Calculated properties

At the DFT (r2SCAN) level, BaLa2O4 (space group Fd-3m) (spin polarization neglected) shows a volumetric mass density of 5.51 g/cm^3 and a cohesive energy of the solid of 6.45 eV per atom.

At the hybrid DFT (HSE06) level, Cs2NaTlF6 (space group Fm-3m) shows a computed min. direct gap of 5.72 eV.

At the DFT (r2SCAN) level, Pd2TeSe3 (space group P1) shows a magnetic moment per atom of 0.0 μ_B/atom.

At the r²SCAN+rVV10 level, YCBr (space group C2/m) shows a formation energy per atom of -1.3 eV per atom.

At the DFT (LDA) level, the (100) surface of Ni2TlS2 (space group I4/mmm) (5.6 Å film) shows a workfunction of 4.7 eV.

According to DFT (r2SCAN), LaAgSb2 (space group P4/nmm) has a magnetic moment per atom of 0.0 μ_B/atom.

According to r²SCAN+rVV10, YHg3Br6 (space group C2/m) has a volumetric mass density of 6.15 g/cm^3 and a cohesive energy of the solid of 2.67 eV per atom.

According to PBE+D3(BJ), WS2 (space group P6_3/mmc) has a computed smallest direct gap of 1.835 eV. When it is measured, the smallest direct gap is 2.0 eV (300 K, A exciton transition energy, exciton binding not added).

At the DFT-PBEsol level, zinc-blende BP (space group F-43m) (-4.5% biaxial strain in the (111) plane, other dimensions held) shows a hole effective mass (harmonic mean over directions) of 0.283 mₑ, a strain-induced change in total energy of 77.23 meV atom⁻¹ and an average in-plane normal stress (+ tensile, − compressive) of -25.50 GPa.

At the r²SCAN+rVV10 level, Rb2SmSc2SbO8 (space group P-1) (remark: 4f moments left out) shows a magnetic moment per atom of 0.0 μ_B/atom.

At the PET-OMat-S (machine-learned potential) level, TaNbMoP3 (space group P3m1) shows a wavenumber of the lowest-lying optical phonon at the Brillouin zone centre (negative if imaginary) of 136.4 1/cm.

At the PET-OMAD-S (machine-learned potential) level, defect chalcopyrite CdGa2S4 (pressurized to 1.5 GPa) shows a c44 of 35.03 GPa, a Voigt-Reuss-Hill Poisson ratio ν_VRH of 0.285, a polycrystalline P-wave velocity of 4.279 km/s, a polycrystalline transverse sound velocity of 2.345 km/s and a Debye temperature (elastic) of 280.3 K. Experiment gives CdGa2S4 (phase not stated) at ambient pressure a Debye temperature of 394 K (100 K, calorimetric, effective value from heat capacity at the stated temperature).

At the DFT (r2SCAN) level, Ni4Si3P9 (space group R3) shows a volumetric mass density of 4.17 g/cm^3, an energy relative to competing phases of 39 meV atom⁻¹, a cohesive energy of the solid of 4.28 eV per atom and an electronic density of states at the Fermi level N(E_F) of 0.34 per eV per atom.

According to DFT (r2SCAN), CrMnP (space group P-62m) has a volumetric mass density of 5.83 g/cm^3, an energy relative to competing phases of -8 meV atom⁻¹, a cohesive energy of the solid of 3.85 eV per atom and an electronic density of states at the Fermi level N(E_F) of 0.61 per eV per atom.

According to DFT-PBEsol, AgCuGe2 (space group P-3m1) has a Debye temperature (elastic) of 247.2 K.

According to DFT (r2SCAN), MgRuB (space group Fddd) has a magnetic moment per atom of 0.0 μ_B/atom.

At the DFT (r2SCAN) level, FeRuO3F2 (space group P-1) shows a computed min. direct gap of 0.92 eV.

At the r²SCAN+rVV10 level, NiMn2GeO6 (space group R-3) shows a maximum local magnetic moment of 3.96 μ_B, a saturation magnetisation μ_0M_s of 0.00 T and an energetic preference for ferromagnetism over the lowest-lying alternative ordering of -73 meV per magnetic atom.

According to DFT-PBE, AuPd2In (space group P-3m1) (fixed AuAg2In cell) has a computed band-gap energy of 0.0 eV.

At the DFT-PBE level, AuCu3-type YSn3 (space group Pm-3m) shows a formation energy per atom of -0.4 eV per atom. Experimentally, it has a formation enthalpy of -209.2 kJ/mol (calorimetry).

According to self-consistent phonons (a learned potential corrected by r²SCAN+rVV10, on DFT's structure as the potential relaxed it when warm), CsCu3S2 (space group P-3m1) (temperature: 300) has a static frequency of the softest supercell mode at 300 K from SCPH with an r2SCAN-corrected MLIP of 20 1/cm, a lowest cell-doubling ω_static (SCPH, 300 K, r2SCAN-corrected MLP) of 25 1/cm, a static SCPH frequency of the lowest zone-center optical mode at 300 K using an r2SCAN-corrected MLIP of 63 1/cm, a static ω of the lowest optical phonon at Γ (if polar, T = 300 K, SCPH, r²SCAN-corrected ML potential) of 63 1/cm, a lattice anharmonicity σ at 300 K calculated by SCPH with an r2SCAN+rVV10-corrected machine-learning force field of 0.27 and a vibrational contribution to the free energy at 300 K by SCPH with an interatomic potential corrected to the r2SCAN level of -36.2 meV atom⁻¹.

According to DFT (r2SCAN), SrAg5 (space group P6/mmm) has a volumetric mass density of 8.02 g/cm^3, an energy relative to competing phases of -34 meV atom⁻¹, a cohesive energy of the solid of 2.87 eV per atom and an electronic density of states at the Fermi level N(E_F) of 0.38 per eV per atom. In experiments on it, the density is 8.16 g/cm³ (hexagonal).

At the DFT-PBEsol level, InAl2P2As (space group I-4m2) shows a polycrystalline transverse sound velocity of 3.234 km/s and a Debye temperature (elastic) of 378.3 K.

According to DFT (r2SCAN), YThC2 (space group R-3m) has a formation energy per atom of -0.3 eV per atom.

At the r²SCAN level, ZnSe (dopant: Li, doping density: 10^19.5/cm³, growth: 1000 °C at anion share 0.8) shows a log10 of the hole concentration in cm⁻³ of 19.40, an acceptor ionization energy of 0.0820 eV and a supersaturation Δμ of -0.252 eV.

At the DFT (r2SCAN) level, PbCd2O4 (space group Pbam) shows a formation energy per atom of -1.2 eV per atom.

According to DFT-PBE, CsAlGeO4 (space group P31c) has a magnetic moment per atom of 0.0 μ_B/atom.

According to DFT (r2SCAN), Tl3ScF6 (space group Fm-3m) has a volumetric mass density of 6.57 g/cm^3, an energy relative to competing phases of 45 meV atom⁻¹ and a cohesive energy of the solid of 4.38 eV per atom.

At the HSE06 with spin-orbit coupling level, Tl4SnSe3 (space group I4cm) shows a HSE06 band gap including spin-orbit coupling of 0.48 eV, a HSE06 spin splitting at the valence band maximum of 0.000 meV, a Rashba spin-orbit coupling parameter at the top of the valence band in HSE06 of 0.02 eV Å, a spin splitting at the bottom of the conduction band with the HSE06 hybrid functional of 20 meV, an α_R (CBM, HSE06) of 0.51 eV Å and a HSE06 single-axis weight of the spin polarisation at the bottom of the conduction band of 50 %.

According to PBEsol+DMFT at 600 K with a fixed double counting, HfMnAl (space group Amm2) has a spectral weight on magnetic ions normalised to the total at the poorer edge of the DMFT energy gap, assigned 0 if there is no gap or a broad band sets it of 0.0 % and a mean long-time local moment on manganese in dynamical mean-field theory of 1.7 μ_B.

At the G0W0 with spin-orbit coupling level, RbBr3 (space group R-3m) shows a computed band-gap energy of 4.2 eV.

According to DFT (r2SCAN), Nd3GaO6 (space group Cmc2_1) has a total (electronic + ionic) dielectric constant of 14.